{"compound": "ZnCdSeS", "space_group": "R3m", "method": "r²SCAN", "computed direct gap E_g^dir [eV]": 1.10, "observed": "Cd0.5Zn0.5S0.5Se0.5 (wurtzite, P63mc): band gap 2.45 eV (film, 300 K, optical transmission)"}
{"compound": "C20H26N4O6S2", "space_group": "P-1", "method": "HSE06", "computed direct gap E_g^dir [eV]": 3.02, "computed E_g (with SOC) [eV]": 3.02}
{"compound": "PbLi3F7", "space_group": "Cm", "method": "r²SCAN", "computed direct gap E_g^dir [eV]": 3.68, "computed E_g (with SOC) [eV]": 3.50}
{"compound": "SnCdAg2Te2Se2", "space_group": "Fmm2", "method": "r²SCANh", "computed direct gap E_g^dir [eV]": 0.48, "density [g/cc]": 5.80, "decomposition energy (negative if stable) [meV per atom]": 15}
{"compound": "ScCaCsBr6", "space_group": "P312", "method": "HSE06", "computed direct gap E_g^dir [eV]": 4.93, "computed E_g (with SOC) [eV]": 4.75, "computed direct band gap with SOC [eV]": 4.79}
{"compound": "ZrPd3Rb2S6", "space_group": "Fmmm", "method": "HSE06", "computed direct gap E_g^dir [eV]": 2.30, "computed E_g (with SOC) [eV]": 2.19}
{"compound": "Ga2Pt2ZrHfLi2", "space_group": "P-4m2", "method": "HSE06", "computed direct gap E_g^dir [eV]": 2.09, "computed E_g (with SOC) [eV]": 1.75, "computed direct band gap with SOC [eV]": 2.03}
{"compound": "Rb2Cu2Mo3O12", "space_group": "C2/c", "method": "r²SCAN+U", "computed direct gap E_g^dir [eV]": 2.45}
{"compound": "CaMg2SnCl8", "space_group": "P2/m", "method": "HSE06", "computed direct gap E_g^dir [eV]": 4.45, "computed E_g (with SOC) [eV]": 4.25, "computed direct band gap with SOC [eV]": 4.32}
{"compound": "V2Li2Se3S", "space_group": "P3m1", "method": "r²SCAN", "computed direct gap E_g^dir [eV]": 0.23}
{"compound": "Na2CdIrF8", "space_group": "Cmmm", "method": "HSE06", "computed direct gap E_g^dir [eV]": 2.24}
{"compound": "Cs2AgZnS5C5N5", "space_group": "Pmn2_1", "method": "HSE06", "computed direct gap E_g^dir [eV]": 4.17, "computed E_g (with SOC) [eV]": 4.16}
{"compound": "β-CeS2", "method": "HSE06", "computed direct gap E_g^dir [eV]": 1.70}
{"compound": "DyLa3O6", "space_group": "R-3", "method": "HSE06", "remark": "4f levels left out", "computed direct gap E_g^dir [eV]": 5.34}
{"compound": "Li12UN6", "space_group": "R-3", "method": "HSE06", "computed direct gap E_g^dir [eV]": 2.88, "computed E_g (with SOC) [eV]": 2.52, "computed direct band gap with SOC [eV]": 2.80}
{"compound": "arsenopyrite-type FeAsTe", "method": "HSE06", "computed direct gap E_g^dir [eV]": 1.61, "computed E_g (with SOC) [eV]": 1.52, "computed direct band gap with SOC [eV]": 1.59}
{"compound": "Ca2[B3O3(OH)6](OH)·3H2O", "space_group": "P-1", "method": "HSE06", "computed direct gap E_g^dir [eV]": 7.12, "computed E_g (with SOC) [eV]": 7.08}
{"compound": "MgAgF6", "space_group": "P-31c", "method": "HSE06", "computed direct gap E_g^dir [eV]": 2.13}
{"compound": "V9Se8", "space_group": "P1", "method": "HSE06", "computed direct gap E_g^dir [eV]": 0.93}
{"compound": "ScSr2AsO6", "space_group": "Fm-3m", "method": "r²SCAN", "computed direct gap E_g^dir [eV]": 4.08}
{"compound": "LaNbNi2Sn2", "space_group": "Pmn21", "method": "HSE06", "computed direct gap E_g^dir [eV]": 0.52, "computed E_g (with SOC) [eV]": 0.34, "computed direct band gap with SOC [eV]": 0.43}
{"compound": "ScMoO4Br", "space_group": "C2/m", "method": "HSE06", "computed direct gap E_g^dir [eV]": 3.66, "computed E_g (with SOC) [eV]": 3.44}
{"compound": "Sr2SnRuO6", "space_group": "Fm-3m", "method": "HSE06", "computed direct gap E_g^dir [eV]": 1.40}
{"compound": "Cu2BeGeTe4", "space_group": "I-4", "method": "HSE06", "computed direct gap E_g^dir [eV]": 1.11, "computed E_g (with SOC) [eV]": 0.59, "density [g/cc]": 5.80, "decomposition energy (negative if stable) [meV per atom]": -8}
{"compound": "TaCu3Se4", "space_group": "P-43m", "method": "B3LYP", "computed direct gap E_g^dir [eV]": 3.43, "computed E_g (with SOC) [eV]": 2.89, "density [g/cc]": 5.59, "decomposition energy (negative if stable) [meV per atom]": -148, "observed": "band gap 2.43 eV (powder, optical absorption)"}
{"compound": "W3SbO14N", "space_group": "R-3m", "method": "r²SCAN+U", "computed direct gap E_g^dir [eV]": 2.00}
{"compound": "Th2NpN5", "space_group": "C2/c", "method": "HSE06", "computed direct gap E_g^dir [eV]": 1.91, "computed E_g (with SOC) [eV]": 1.55, "computed direct band gap with SOC [eV]": 1.55}
{"compound": "Cs2TlRhF6", "space_group": "Fm-3m", "method": "HSE06", "computed direct gap E_g^dir [eV]": 4.37, "computed E_g (with SOC) [eV]": 4.08, "computed direct band gap with SOC [eV]": 4.10}
{"compound": "CdNaAs", "space_group": "Pnma", "method": "HSE06", "computed direct gap E_g^dir [eV]": 0.23, "computed E_g (with SOC) [eV]": 0.13, "computed direct band gap with SOC [eV]": 0.13}
{"compound": "MnNbVO6", "space_group": "Cm", "method": "HSE06", "computed direct gap E_g^dir [eV]": 2.50}
{"compound": "CH3N4NaO2", "space_group": "P2_1/c", "method": "HSE06", "computed direct gap E_g^dir [eV]": 5.28, "computed E_g (with SOC) [eV]": 5.28}
{"compound": "MoLuO4", "space_group": "P-1", "method": "HSE06", "computed direct gap E_g^dir [eV]": 2.04}